Simulation summary

When palladium monosilicide (PdSi) in P4/nmm is calculated with r2SCAN, the S(298.15 K) is 59.46 J/(mol K). When AlCo5Ni6 in Immm is calculated with PBEsol+DMFT, the electronic specific heat coefficient is 204.0 mJ/(mol K²). We ran r2SCAN on Al2AuLa in Cmcm and found that its ΔE_hull is 87 meV/atom, its cohesive energy of the solid is 4.30 eV atom⁻¹, its N(E_F) is 0.22 per eV per atom, its bare Sommerfeld coefficient is 2.08 mJ/(mol K²), its ρ is 7.63 g/cc and its ΔE_f with SOC is -0.695 eV atom⁻¹. We ran r2SCAN on Ni5Yb in P6/mmm and found that its ΔE_hull is 0.0 meV/atom, its cohesive energy of the solid is 4.42 eV atom⁻¹, its N(E_F) is 1.52 per eV per atom, its bare Sommerfeld coefficient is 21.48 mJ/(mol K²), its ρ is 9.83 g/cc and its ΔE_f with SOC is -0.220 eV atom⁻¹. In the lab, it shows a density of 9.65 g/cm³ (CaCu5 type, X-ray density from lattice constants) and a formation enthalpy of -125.4 kJ/mol. When CuCo4Ni3 in C2/m is calculated with PBEsol+DMFT, the electronic specific heat coefficient is 149.76 mJ/(mol K²). When CoCa4 in Pm-3m is calculated with PBEsol+DMFT, the electronic specific heat coefficient is 13.085 mJ/(mol K²). When SrCaGaAl in Amm2 is calculated with r2SCAN, the ΔE_hull is 41 meV/atom, the cohesive energy of the solid is 2.94 eV atom⁻¹, the N(E_F) is 0.61 per eV per atom, the bare Sommerfeld coefficient is 5.80 mJ/(mol K²) and the ρ is 3.09 g/cc. We ran r2SCAN on barium borophosphate (BaBPO5) in P3121 and found that its S_vib(50 K) is 12.0 J/(mol K), its S_vib(100 K) is 38.4 J/(mol K), its S_vib(200 K) is 88.8 J/(mol K), its S_vib(298 K) is 131.2 J/(mol K), its S_vib(600 K) is 234.4 J/(mol K) and its S_vib(1000 K) is 325.6 J/(mol K).